Calculated properties

NbNi2Rh (space group No. 59) by r2SCAN → Nb 4d PDOS per atom integrated over occupied states 4.2, centroid of the occupied Nb 4d PDOS (EF = 0) -3.27 eV, Ni 3d PDOS per atom integrated over occupied states 8.8, centroid of the occupied Ni 3d PDOS (EF = 0) -2.12 eV, Rh 4d PDOS per atom integrated over occupied states 8.3, centroid of the occupied Rh 4d PDOS (EF = 0) -3.35 eV
Li2MgHgF8 (space group Cmmm) by r2SCAN → Mg quadrupolar coupling constant CQ (absolute value) 12.5 MHz, highest Mg NQR frequency 3.62 MHz
C12H13O9Rb (space group No. 2) by r²SCAN+rVV10 → hull distance 152 meV atom⁻¹, atomization energy per atom 4.95 eV/atom, ρ 2.02 g/cm3
Y2Pd3AgSi4 (space group No. 115) by r2SCAN → atomic volume 17.4 A^3/atom
KRb3Ag4Se4 (space group No. 107) by r²SCAN+D3(BJ)+SOC → computed electronic band gap 0.84 eV
CsCePdCl6 (space group No. 5) by r²SCAN+U → first-neighbor distance r(Pd–Cl) 2.31 Å, first-neighbor distance r(Ce–Cl) 2.68 Å, first-neighbor distance r(Cs–Cl) 3.49 Å
Ba2RhPd3As4 (space group No. 115) by r2SCAN → 400–700 nm absorption cross section per volume of a sphere in water in the small-particle limit 26 μm²/μm³, 700–1350 nm absorption cross section per volume of a sphere in water in the small-particle limit 7.4 μm²/μm³
Sr8GaAl2 (space group No. 12) by r2SCAN → Vzz(Ga) 2.93 ×10²¹ V/m², Ga quadrupolar coupling constant CQ (absolute value) 12.1 MHz, highest Ga NQR frequency 6.10 MHz, Vzz(Al) -1.44 ×10²¹ V/m², quadrupole asymmetry parameter for aluminum 0.73
Pd2Pt9Sb (space group No. 123) by r2SCAN → average volume of palladium atoms by Bader partitioning 13.7 Å³, average volume of platinum atoms by Bader partitioning 16.2 Å³, average volume of antimony atoms by Bader partitioning 14.5 Å³
Li4CrU3S8 (space group No. 12) by r2SCAN → plasma energy 1.49 eV, Fermi-surface rms average of vF 3.01 ×10⁵ m/s, ρ·λ 68.4 ×10⁻¹⁶ Ω m², lowest Drude plasma frequency 0.39 eV, largest principal plasma frequency 1.90 eV, ρ × λ (best axis) 41.2 ×10⁻¹⁶ Ω m²
ZnMo2O7 (space group P21), Co on Zn's site by r²SCAN with HSE06 band edges → (-/0) acceptor level above the valence band 4.17 eV, (-/0) acceptor level below the conduction band 0.69 eV
ceria (CeO2) by r²SCANh → computed smallest direct gap 3.26 eV; vs expt.: smallest direct gap 3.27 eV (cubic fluorite, powder, UV-vis absorption)
Bi2ZnO4 (space group No. 12) by r²SCAN+rVV10 → first-neighbor distance r(Zn–O) 1.99 Å, first-neighbor distance r(Bi–O) 2.14 Å
HgHfCl6 (space group No. 148), +3% uniaxial strain along [0001] by HSE06 → computed electronic band gap 3.33 eV
CsNaZrCl6 (space group No. 163) by r2SCAN → r²SCAN energy gap without spin-orbit interaction 4.28 eV
Te_Si substitutional impurity at the NiSi2(111)∥Si(111) interface, type-B orientation, 1.95×10¹⁴ per cm² by r2SCAN (remark: an idealized interface; this method failed its lab check) → energy at the Si site in bulk NiSi2 relative to the main interface site 2.01 eV
Zr3AuO (space group No. 63) by r2SCAN → product of resistivity and electron mean free path along the least favourable axis 26.4 ×10⁻¹⁶ Ω m²
InPSe3S (space group No. 1) by r²SCAN+rVV10 → ΔHf -0.38 eV/atom
GaB2P3 (space group No. 8), neutral phosphorus vacancy (V_{P}) (site 1 of 6), 24-atom cell by r²SCAN+rVV10 → net μ_spin per cell 1 μ_B, largest local spin magnetic moment μ_spin 0.313 μ_B
I-42d SiO2(100) on Pca21 ZrO2(110), fit 2 by r²SCAN+rVV10 with HSE06 band edges → barrier height for holes going from SiO2 to ZrO2 -0.102 eV, barrier height for electrons going from ZrO2 to SiO2 2.22 eV
La2NiAl7 (space group No. 109) by r2SCAN → 400–700 nm absorption cross section per volume of a sphere in water in the small-particle limit 12 μm²/μm³, 700–1350 nm absorption cross section per volume of a sphere in water in the small-particle limit 4.2 μm²/μm³
NaGaSn (space group No. 194) by SevenNet-l3i5 (machine-learned potential) (remark: doubtful: it relaxed to a cell whose proportions differ from the given one's by over 8%) → atomic volume 27.9 A^3/atom
Hf2Co2Pt (space group P4/mbm) by HSE06 → ΔHf -0.60 eV/atom
Ru2CrGe (space group No. 225) by r2SCAN → vib. free energy (50 K) 39 meV atom⁻¹, vib. free energy (100 K) 37 meV atom⁻¹, vib. free energy (200 K) 24 meV atom⁻¹, vib. free energy (298 K) 1 meV atom⁻¹, vib. free energy (600 K) -112 meV atom⁻¹, vib. free energy (1000 K) -321 meV atom⁻¹
Na3Ge3TaSi2O14 (space group P1) by r2SCAN → ρ 4.37 g/cm3, energy above the lowest-energy combination of other phases 39 meV atom⁻¹, atomization energy per atom 5.51 eV/atom
Ta2NbSi2C5 (space group No. 156) by r2SCAN → wavenumber of the lowest-lying optical phonon at the Brillouin zone centre (negative if imaginary) 46.81 cm^-1
Zn4V2O9 (space group No. 4), oxygen vacancy (Vac_{O}), site 2a at 0.01 0.18 0.08, in the growth that favours it most by r²SCAN with HSE06 band edges (remark: further charges may be stable) → ΔEf(q = +2) with the Fermi energy at the VBM -3.72 eV, ΔEf(q = +1) with the Fermi energy at the VBM -1.16 eV, ΔEf(q = 0) with the Fermi energy at the VBM 2.46 eV
LaCo2Ge2 (space group No. 139), (001) surface, terminated by a half-occupied layer of La, with Ge beneath by r2SCAN → isotropic surface stress f (tensile positive) 0.9 N/m
NbS2 (space group P1) by r²SCAN+rVV10 → net magnetic moment μ 0.00 μ_B/atom
Mo(110) bonded to CaTiO3(100) by r²SCAN+rVV10 (remark: this method failed a lab check: a work of adhesion's change between two substrates) → work of interfacial separation per unit area 2.03 J/m², W_adh (upper limit 2 × metal surface energy) 2.03 J/m², Young's contact angle 113 degrees
Cs2In3 (space group I4/mmm) by r²SCAN+SOC (remark: The undoped crystal's own electrons and holes change the coefficient by 10 μV/K or more up to 10²⁰ per cm³ at 300 K, up to 10²⁰ at 600 K and up to 10²⁰ at 900 K, and the second set's often at heavier doping and lower temperature too. Those values, of which some even have their sign reversed, hang on the overlap, and on giving electrons and holes the same relaxation time. r2SCAN can close a real gap. HSE06 gives these bands a gap of 0.16 eV) → 300 K intrinsic carrier concentration 1e+19 cm^-3, 600 K intrinsic carrier concentration 2.9e+19 cm^-3, 900 K intrinsic carrier concentration 5.7e+19 cm^-3
CrNi3Sb4 (space group No. 164) by r²SCAN+SOC → magnetocrystalline anisotropy constant -0.31 MJ/m³, magnetocrystalline anisotropy (MCA) -0.28 meV per magnetic atom, spin-only magnetisation 0.30 T